Computed values

| Formula | Symmetry | Theory | Result | experimental value |
|---|---|---|---|---|
| BaRh3Si6 | No. 63 | r2SCAN | energy above hull 144 meV/atom; cohesive energy 5.15 eV/atom; states at Fermi level 0.31 per eV per atom; unenhanced Sommerfeld coefficient 7.2 mJ/(mol K²); density 5.83 g/cm³ | - |
| YSc3Ir4 | No. 123 | r2SCAN | energy above hull 39 meV/atom; cohesive energy 6.61 eV/atom; states at Fermi level 0.29 per eV per atom; unenhanced Sommerfeld coefficient 5.52 mJ/(mol K²); density 11.83 g/cm³; formation energy with spin-orbit coupling -0.997 eV/atom | - |
| Hf2NbPt | P4/mmm | r2SCAN | energy above hull 52 meV/atom; cohesive energy 6.79 eV/atom; states at Fermi level 0.78 per eV per atom; unenhanced Sommerfeld coefficient 7.32 mJ/(mol K²); density 14.24 g/cm³; formation energy with spin-orbit coupling -0.579 eV/atom | - |
| Ta6NbRh | Amm2 | r2SCAN | energy above hull 1 meV/atom; cohesive energy 7.64 eV/atom; states at Fermi level 0.70 per eV per atom; unenhanced Sommerfeld coefficient 13.28 mJ/(mol K²); density 15.3 g/cm³; formation energy with spin-orbit coupling -0.194 eV/atom | - |
| Pt5Cu6 | No. 1 | r2SCAN | energy above hull 45 meV/atom; cohesive energy 4.84 eV/atom; states at Fermi level 0.58 per eV per atom; unenhanced Sommerfeld coefficient 15.1 mJ/(mol K²); density 15.29 g/cm³; formation energy with spin-orbit coupling -0.125 eV/atom | - |
| Mg3Zn9Ga2 | No. 71 | r2SCAN | energy above hull 72 meV/atom; cohesive energy 1.76 eV/atom; states at Fermi level 0.25 per eV per atom; unenhanced Sommerfeld coefficient 8.4 mJ/(mol K²); density 5.82 g/cm³ | - |
| La5Ga2As | No. 140 | r2SCAN | energy above hull 58 meV/atom; cohesive energy 4.30 eV/atom; states at Fermi level 0.86 per eV per atom; unenhanced Sommerfeld coefficient 16.32 mJ/(mol K²); density 6.52 g/cm³ | - |
| Cr4Ge2CN | No. 164 | r2SCAN | energy above hull 45 meV/atom; cohesive energy 4.46 eV/atom; states at Fermi level 0.35 per eV per atom; unenhanced Sommerfeld coefficient 6.56 mJ/(mol K²); density 6.68 g/cm³ | - |
| La5Co2Au | I4/mcm | r2SCAN | energy above hull 68 meV/atom; cohesive energy 4.27 eV/atom; states at Fermi level 0.72 per eV per atom; unenhanced Sommerfeld coefficient 13.52 mJ/(mol K²); density 7.83 g/cm³; formation energy with spin-orbit coupling -0.217 eV/atom | - |
| Ag2RhBr6 | P-31m | r2SCAN+rVV10 | energy above hull 26 meV/atom; cohesive energy 2.77 eV/atom; states at Fermi level 0.84 per eV per atom; unenhanced Sommerfeld coefficient 17.82 mJ/(mol K²); density 5.55 g/cm³ | - |
| Y4HfPd15 | P4/mmm | r2SCAN | energy above hull 0.0 meV/atom; cohesive energy 5.11 eV/atom; states at Fermi level 0.27 per eV per atom; unenhanced Sommerfeld coefficient 12.8 mJ/(mol K²); density 10.48 g/cm³; formation energy with spin-orbit coupling -0.884 eV/atom | - |
| Sc2MgPd3 | No. 164 | r2SCAN | energy above hull 0.0 meV/atom; cohesive energy 4.54 eV/atom; states at Fermi level 0.52 per eV per atom; unenhanced Sommerfeld coefficient 7.38 mJ/(mol K²); density 6.97 g/cm³ | - |
| NbCrB2 | No. 38 | r2SCAN | energy above hull 97 meV/atom; cohesive energy 6.12 eV/atom; states at Fermi level 0.51 per eV per atom; unenhanced Sommerfeld coefficient 4.76 mJ/(mol K²); density 6.99 g/cm³ | - |
| KCuPaSe4 | P21/m | r2SCAN+rVV10 | energy above hull 0.0 meV/atom; cohesive energy 4.45 eV/atom; states at Fermi level 0.12 per eV per atom; unenhanced Sommerfeld coefficient 2.03 mJ/(mol K²); density 6.20 g/cm³; formation energy with spin-orbit coupling -1.215 eV/atom | - |
| Sc2WAl3 | No. 194 | r2SCAN | energy above hull 79 meV/atom; cohesive energy 4.81 eV/atom; states at Fermi level 0.48 per eV per atom; unenhanced Sommerfeld coefficient 6.84 mJ/(mol K²); density 5.40 g/cm³; formation energy with spin-orbit coupling -0.340 eV/atom | - |
| In2Ta3Te6 | No. 155 | r2SCAN+rVV10 | energy above hull 94 meV/atom; cohesive energy 4.44 eV/atom; states at Fermi level 0.37 per eV per atom; unenhanced Sommerfeld coefficient 9.5 mJ/(mol K²); density 8.24 g/cm³; formation energy with spin-orbit coupling -0.312 eV/atom | - |
| MoPdAu | I4mm | r2SCAN | energy above hull 113 meV/atom; cohesive energy 4.35 eV/atom; states at Fermi level 0.66 per eV per atom; unenhanced Sommerfeld coefficient 4.68 mJ/(mol K²); density 14.02 g/cm³; formation energy with spin-orbit coupling 0.024 eV/atom | - |
| BaSrPtSi | No. 160 | r2SCAN+rVV10 | energy above hull 88 meV/atom; cohesive energy 4.52 eV/atom; states at Fermi level 0.91 per eV per atom; unenhanced Sommerfeld coefficient 8.60 mJ/(mol K²); density 5.46 g/cm³; formation energy with spin-orbit coupling -0.731 eV/atom | - |
| PbBiInO6 | No. 102 | r2SCAN | energy above hull 15 meV/atom; cohesive energy 3.92 eV/atom; states at Fermi level 0.019 per eV per atom; unenhanced Sommerfeld coefficient 0.36 mJ/(mol K²); density 8.51 g/cm³; formation energy with spin-orbit coupling -1.111 eV/atom | - |
| Ti11Rh9Pt4 | No. 65 | r2SCAN | energy above hull 54 meV/atom; cohesive energy 5.98 eV/atom; states at Fermi level 0.51 per eV per atom; unenhanced Sommerfeld coefficient 28.8 mJ/(mol K²); density 10.32 g/cm³; formation energy with spin-orbit coupling -0.837 eV/atom | - |
| PtGa | No. 198 | r2SCAN | energy above hull 32 meV/atom; cohesive energy 4.94 eV/atom; states at Fermi level 0.21 per eV per atom; unenhanced Sommerfeld coefficient 1.00 mJ/(mol K²); density 14.78 g/cm³; formation energy with spin-orbit coupling -0.640 eV/atom | formation enthalpy -114.6 kJ/mol (298 K, direct synthesis calorimetry) |
| HfNb5Mo6 | No. 71 | r2SCAN | energy above hull 37 meV/atom; cohesive energy 6.12 eV/atom; states at Fermi level 0.71 per eV per atom; unenhanced Sommerfeld coefficient 20.2 mJ/(mol K²); density 9.99 g/cm³; formation energy with spin-orbit coupling -0.099 eV/atom | - |
| CaZrAs | No. 139 | r2SCAN | energy above hull 113 meV/atom; cohesive energy 4.57 eV/atom; states at Fermi level 0.67 per eV per atom; unenhanced Sommerfeld coefficient 4.74 mJ/(mol K²); density 4.91 g/cm³ | - |
| Zr10Al6O | P-31m | r2SCAN | energy above hull 42 meV/atom; cohesive energy 5.51 eV/atom; states at Fermi level 0.83 per eV per atom; unenhanced Sommerfeld coefficient 33.3 mJ/(mol K²); density 5.49 g/cm³ | - |
| Hf3ZrFe4 | No. 123 | r2SCAN | energy above hull 95 meV/atom; cohesive energy 5.53 eV/atom; states at Fermi level 0.33 per eV per atom; unenhanced Sommerfeld coefficient 6.16 mJ/(mol K²); density 11.34 g/cm³; formation energy with spin-orbit coupling -0.113 eV/atom | - |
| Mg3PtAg2 | No. 164 | r2SCAN | energy above hull 5 meV/atom; cohesive energy 3.21 eV/atom; states at Fermi level 0.30 per eV per atom; unenhanced Sommerfeld coefficient 4.26 mJ/(mol K²); density 7.85 g/cm³; formation energy with spin-orbit coupling -0.439 eV/atom | - |
| La6Co2Pt | No. 162 | r2SCAN+rVV10 | energy above hull 133 meV/atom; cohesive energy 4.81 eV/atom; states at Fermi level 0.91 per eV per atom; unenhanced Sommerfeld coefficient 19.26 mJ/(mol K²); density 6.57 g/cm³; formation energy with spin-orbit coupling -0.188 eV/atom | - |
| Eu3Ti2O5 | No. 71 | r2SCAN+U | energy above hull 40 meV/atom; states at Fermi level 0.34 per eV per atom; unenhanced Sommerfeld coefficient 8.1 mJ/(mol K²); density 7.31 g/cm³ | - |
| CaNiSi2 | No. 63 | r2SCAN | energy above hull 0.0 meV/atom; cohesive energy 4.63 eV/atom; states at Fermi level 0.39 per eV per atom; unenhanced Sommerfeld coefficient 3.68 mJ/(mol K²); density 3.86 g/cm³ | - |
| B2 ZrIr | - | r2SCAN | energy above hull 129 meV/atom; cohesive energy 7.25 eV/atom; states at Fermi level 0.86 per eV per atom; unenhanced Sommerfeld coefficient 4.08 mJ/(mol K²); density 13.18 g/cm³; formation energy with spin-orbit coupling -0.830 eV/atom | - |
| Y6Pd5Cu | No. 65 | r2SCAN | energy above hull 36 meV/atom; cohesive energy 4.87 eV/atom; states at Fermi level 0.60 per eV per atom; unenhanced Sommerfeld coefficient 16.9 mJ/(mol K²); density 7.33 g/cm³ | - |
| FeCuZn | No. 57 | r2SCAN | energy above hull 66 meV/atom; cohesive energy 3.35 eV/atom; states at Fermi level 0.42 per eV per atom; unenhanced Sommerfeld coefficient 2.97 mJ/(mol K²); density 8.34 g/cm³ | - |